{"compound": "rhombohedral Y₃O", "space_group": "R3̄c, No. 167", "method": "DFT (r2SCAN)", "calculated band gap [eV]": 0.0}
{"compound": "orthorhombic BeI₂", "space_group": "Ibam, No. 72", "method": "HSE06+D3", "volume [Å³ per atom]": 32, "experimental value": "volume 34.29 Å³/atom (diffraction)"}
{"compound": "monoclinic Ir₃Ca₂Si₅", "space_group": "C2/c, No. 15", "method": "DFT (r2SCAN)", "remark": "metallic, and in good metals electrons carry most of the heat", "bulk over shear modulus": 1.92, "longitudinal sound speed [km/s]": 5.69, "transverse sound speed [km/s]": 3.15, "mean sound speed [km/s]": 3.51, "Debye temperature [K]": 410, "minimum lattice thermal conductivity [W/(m K)]": 1.0}
{"compound": "hexagonal Al₃MgCa₃Ge₂", "space_group": "P6̄2m, No. 189", "method": "DFT (r2SCAN)", "interband ε2 (0.5 eV)": 16, "interband ε2 (0.75 eV)": 17, "interband ε2 (1 eV)": 43, "interband ε2 (1.25 eV)": 31, "interband ε2 (1.5 eV)": 30, "interband ε2 (2 eV)": 29}
{"compound": "rhombohedral PdNi₂Co", "space_group": "R3m, No. 160", "method": "DFT (r2SCAN)", "magnetic moment [μB per atom]": 0.9}
{"compound": "La₀.₂₆₂Y₀.₇₃₈OF", "space_group": "P4/nmm, No. 129", "system": "randomly mixed alloy", "method": "DFT (r2SCAN)", "mean nearest neighbour distances (Y–O) [Å]": 2.25, "mean nearest neighbour distances (Y–F) [Å]": 2.52, "mean nearest neighbour distances (La–O) [Å]": 2.36, "mean nearest neighbour distances (La–F) [Å]": 2.59}
{"compound": "monoclinic SnSe₂O₈", "space_group": "C2/c, No. 15", "method": "r2SCAN+rVV10", "bulk modulus [GPa]": 20}
{"compound": "tetragonal GeS₂", "space_group": "I4̄2d, No. 122", "method": "DFT (r2SCAN)", "remark": "signs depend on the cell's orientation", "electrons' part of the Pockels coefficient (r41) [pm/V]": -3.03, "electrons' part of the Pockels coefficient (r63) [pm/V]": -3.15}
{"compound": "tetragonal ZnEuCl₄", "space_group": "I4₁/a, No. 88", "method": "r2SCAN+rVV10", "mean Bader basin volume (Eu) [Å³]": 19.7, "mean Bader basin volume (Zn) [Å³]": 11.7, "mean Bader basin volume (Cl) [Å³]": 28.8}
{"compound": "tetragonal BiCeTe", "space_group": "P4/nmm, No. 129", "system": "at the lattice parameters of LaBiTe", "method": "DFT (LDA)", "magnetic moment [μB per atom]": 0.3}
{"compound": "monoclinic BaPt₂GeBi", "space_group": "P2₁/m, No. 11", "method": "DFT (r2SCAN)", "states at the Fermi level [per eV per atom]": 0.34}
{"compound": "rhombohedral UY₃K₄Se₈", "space_group": "R3̄m, No. 166", "method": "r2SCAN+rVV10", "magnetisation [T]": 0.075}
{"compound": "beta-GaAgO₂", "method": "DFT (r2SCAN)", "field gradient Vzz (Ag) [×10²¹ V/m²]": 6.15, "field gradient's asymmetry (Ag)": 0.99, "field gradient Vzz (Ga) [×10²¹ V/m²]": 0.47, "field gradient's asymmetry (Ga)": 0.67, "quadrupole coupling size (Ga) [MHz]": 1.96, "highest NQR line (Ga) [MHz]": 1.05}
{"compound": "monoclinic Li₃Cs₂I₅", "space_group": "C2/m, No. 12", "method": "r2SCAN+rVV10", "energy above hull [meV/atom]": 0.0, "cohesive energy [eV/atom]": 2.91, "density [g/cm³]": 4.04, "formation energy with spin-orbit coupling [eV/atom]": -1.526}
{"compound": "NiPd2Zn", "space_group": "I4/mmm", "method": "DFT (r2SCAN)", "mean Bader basin volume (Ni) [Å³]": 11.2, "mean Bader basin volume (Pd) [Å³]": 15.9, "mean Bader basin volume (Zn) [Å³]": 10.8}
{"compound": "cubic CdNaCs₂F₆", "space_group": "Fm3̄m, No. 225", "method": "PET-MAD-S 1.6 (machine-learned potential)", "lowest optical phonon at the zone centre (negative if imaginary) [cm⁻¹]": 63.32}
{"compound": "LiCaBi", "space_group": "Pnma", "method": "r2SCAN+rVV10", "vibrational free energy (50 K) [meV/atom]": 32, "vibrational free energy (100 K) [meV/atom]": 27, "vibrational free energy (200 K) [meV/atom]": 6, "vibrational free energy (298 K) [meV/atom]": -26, "vibrational free energy (600 K) [meV/atom]": -166, "vibrational free energy (1000 K) [meV/atom]": -410}
{"compound": "tetragonal Ca₃BN₃", "space_group": "P4/mmm, No. 123", "system": "free holes", "method": "r2SCAN with spin–orbit coupling", "remark": "The undoped crystal's own electrons and holes change the coefficient by 10 μV/K or more up to 10¹⁸ per cm³ at 900 K, and the second set's often at heavier doping and lower temperature too. Those values hang on the gap, and on giving electrons and holes the same relaxation time. r2SCAN usually makes a gap too narrow. HSE06 gives these bands a gap of 1.32 eV", "highest power factor over relaxation time (300 K) [×10¹⁰ W/(m K² s)]": 14, "highest power factor over relaxation time (600 K) [×10¹⁰ W/(m K² s)]": 27, "highest power factor over relaxation time (900 K) [×10¹⁰ W/(m K² s)]": 39}
{"compound": "CsTiF4", "space_group": "P4/nmm", "system": "(001) surface, ending in half a plane of Cs over Cs", "method": "r2SCAN+U", "moment within spheres of topmost atoms (Ti) [μB]": 0.69}
{"compound": "monoclinic HgCu₂GeTeS₃", "space_group": "Cm, No. 8", "system": "300 K", "method": "DFT (r2SCAN)", "lattice thermal conductivity within one 100 nm grain (a) [W/(m K)]": 0.91, "lattice thermal conductivity within one 100 nm grain (b) [W/(m K)]": 0.94, "lattice thermal conductivity within one 100 nm grain (c) [W/(m K)]": 0.76}
{"compound": "cubic Cr₄GeS₈", "space_group": "F4̄3m, No. 216", "system": "300 K", "method": "DFT (r2SCAN)", "frequency below which heat is carried (50%) [cm-1]": 58, "frequency below which heat is carried (90%) [cm-1]": 115}
{"compound": "monoclinic GaSi₃C₃N", "space_group": "Pm, No. 6", "method": "hybrid DFT (HSE06)", "calculated smallest direct gap [eV]": 4.242}
{"compound": "orthorhombic B₄NP₂As", "space_group": "Pmm2, No. 25", "system": "under an applied pressure of 1 GPa", "method": "rev-vdW-DF2", "volume [Å³ per atom]": 14}
{"compound": "low-temperature Sn₂Co₃", "method": "DFT (r2SCAN)", "formation energy [eV per atom]": 0.1, "experimental value": "Sn2Co3 (NiAs type, P63/mmc): formation enthalpy -56.4 kJ/mol (298 K)"}
{"compound": "tetragonal In₉MgLa₂", "space_group": "P4/mmm, No. 123", "method": "DFT (r2SCAN)", "unscreened plasma energy of free electrons [eV]": 4.76, "least unscreened plasma energy over polarisations [eV]": 4.02, "lowest plasmon [eV]": 11.66, "plasmonic quality −ε1/ε2 at 633 nm": 1.1, "sunlight absorbed by an opaque piece [%]": 23, "daylight through a 10 nm film [%]": 18}
{"compound": "triclinic C₆H₂₄N₄O₈", "space_group": "P1̄, No. 2", "method": "r2SCAN+rVV10", "mean Bader charge (C) [e]": 0.57, "mean Bader charge (H) [e]": 0.40, "mean Bader charge (O) [e]": -1.24, "mean Bader charge (N) [e]": -0.78}
{"compound": "tetragonal Sn₂Nb₅Ti", "space_group": "P4̄m2, No. 115", "method": "DFT (r2SCAN)", "field gradient Vzz (Ti) [×10²¹ V/m²]": -1.23, "field gradient's asymmetry (Ti)": 0.00, "quadrupole coupling size (Ti) [MHz]": 7.35, "highest NQR line (Ti) [MHz]": 1.57, "field gradient Vzz (Sn) [×10²¹ V/m²]": 1.16, "field gradient's asymmetry (Sn)": 0.22}
{"compound": "monoclinic U₂PaK₃S₆", "space_group": "C2/m, No. 12", "method": "r2SCAN+rVV10", "nearest neighbours (Pa–S) [Å]": 2.78, "nearest neighbours (U–S) [Å]": 2.82, "nearest neighbours (K–S) [Å]": 3.14}
{"compound": "monoclinic CdK₂SiS₄", "space_group": "C2, No. 5", "method": "DFT-PBEsol", "remark": "doubtful: it relaxed to a cell whose proportions differ from the given one's by over 8%", "lowest optical phonon at the zone centre (negative if imaginary) [cm⁻¹]": 58.31, "mean electronic relative permittivity": 4.435, "long-wavelength refractive index (mean over directions)": 2.106}
{"compound": "Ca2Ni4GaSn3", "space_group": "P-4m2", "method": "DFT (r2SCAN)", "unscreened plasma energy of free electrons [eV]": 4.77, "least unscreened plasma energy over polarisations [eV]": 3.95, "lowest plasmon [eV]": 13.29, "plasmonic quality −ε1/ε2 at 633 nm": 0.73, "sunlight absorbed by an opaque piece [%]": 36, "daylight through a 10 nm film [%]": 40}
{"compound": "zinc blende AlP", "space_group": "F4̄3m, No. 216", "system": "cobalt substitutional on aluminum", "method": "r2SCAN with HSE06 band edges", "transition level above valence band (+1/0) [eV]": 0.42, "transition level below conduction band (+1/0) [eV]": 1.87, "transition level above valence band (0/-1) [eV]": 0.88, "transition level below conduction band (0/-1) [eV]": 1.41}
{"compound": "orthorhombic WZrB₄", "space_group": "Immm, No. 71", "method": "DFT (r2SCAN)", "calculated band gap [eV]": 0.0}